L21 AlNbRu2, at 3 GPa by GGA-PBEsol => V/N 14.2 Å3/atom; vs expt.: AlNbRu2 (Fm-3m) at ambient pressure: volume = 14.43 Å³/atom (diffraction)
LaZn [Pm-3m] by r²SCAN => DOS near E_F (about ±0.2 eV) 0.904 states/eV per atom, mean magnitude of the group velocity on the Fermi surface 4.622 10⁵ m/s
B1 ClTl by r²SCAN => high-frequency dielectric constant 4.20; vs expt.: ClTl (Pm-3m): electronic permittivity = 5 (square of refractive index, labelled sodium D line)
zinc blende HgSe [F-43m], at 8 GPa by GGA-PBEsol => B_0 89 GPa; vs expt.: HgSe (F-43m) at ambient pressure: bulk modulus = 50 GPa
IrLaSb [Pnma], compare: mixture by GGA-PBEsol => E_g (PBEsol) 0.00 eV
GeSi3 [P3m1], uniaxially strained by -1.5% along [0001] by GGA-PBEsol => theoretical VBM–CBM gap 0.20 eV
FeH6Zn2 [Fm-3m] by r²SCAN => enthalpy of formation 0.11 eV per atom
Ni2O13Ta2Zr3 [Cm] by GGA-PBE => net magnetization 0.05 Bohr magnetons per atom
stannite-type Cu2FeGeS4, Al_Ge defect, 1 out of 4 by SevenNet-0 (machine-learned potential) (remark: not the ground state) => substitution energy E_sub -1.84 eV
Ag2Cl6Pd [R-3] by r2SCAN+rVV10 => mass density 4.52 g/cm3, decomposition energy (negative if stable) -20 meV atom⁻¹, E_coh 2.74 eV per atom
CuLuS2 [P3m1] by PET-OMAD-S (machine-learned potential) (remark: without LO-TO splitting) => top zone-centre optical mode 325 cm^-1
Na2O3Ti [C2/c] by r2SCAN+rVV10 => mass density 3.01 g/cm3, decomposition energy (negative if stable) 80 meV atom⁻¹, E_coh 5.24 eV per atom; vs expt.: Na2O3Ti (phase not stated): density = 3.19 g/cm³
MgNd3 [Fm-3m] by GGA-PBE => enthalpy of formation 0.05 eV per atom
YBeAlSi2 [P3m1] by r²SCAN => V/N 18.8 Å3/atom
As2BiO8Sm [I-4] by r²SCAN (remark: 4f moments left out) => net magnetization 0.00 Bohr magnetons per atom
Th2SnTe [R-3m] by PBEsol with the coupling to phonons => Sommerfeld coefficient 9.81 mJ/(mol K²)